Simulation summary

Hf3Ti3Ge2Si [P-62m]; HSE (remark: doubtful: it includes the strain energy of another functional's geometry); E_form: -0.81 eV per atom
B₂CaO₆Te [R3̄]; r²SCAN; C11: 228 GPa; C12: 92.0 GPa; C13: 82.6 GPa; C33: 130 GPa; C44: 49.3 GPa; C14: 22.6 GPa
Br₄CoPd [C2/c]; r²SCAN+U+rVV10; nearest-neighbour bond length d(Pd–Br): 2.44 Å; nearest-neighbour bond length d(Co–Br): 2.51 Å
film of tetragonal Ta₂Ni (211) on cubic CaF₂ (111); r²SCAN+rVV10 (remark: this method failed a lab check: work of separation); interface separation energy: 0.866 J/m2
Ag₂Se₃Sn [Fdd2]; GGA-PBEsol; lattice constant a: 8.490 Å; cell parameter along the b axis: 25.67 Å; lattice parameter c: 11.81 Å; density: 5.899 g cm⁻³; nearest-neighbor distance averaged over all atoms: 2.561 Å; minimum nearest-neighbour distance: 2.532 Å [experimental value: Ag2Se3Sn (cubic): density = 7.05 g/cm³ (synthesized at 6.5 GPa and 1000 C, X-ray density)]
NaSi₂O₄(OH)·H₂O [Fdd2]; r²SCAN; C44: 24.9 GPa; C55: 21.9 GPa; C66: 58.5 GPa
LaOs4Sb12 [Im-3]; r²SCAN (remark: metallic, and in good metals electrons carry most of the heat); K/μ: 1.77; v_l: 4.50 km/s; speed of sound (transverse waves): 2.55 km/s; mean sound velocity v_m: 2.84 km/s; Θ_D: 292 K; κ_min: 0.64 W/m-K [experimental value: Debye temperature = 270 K (single crystal, calorimetric, relaxation calorimetry)]
Na3Ce2PuS6 [C2/m]; HSE; calculated smallest direct band-gap energy E_g,dir: 2.81 eV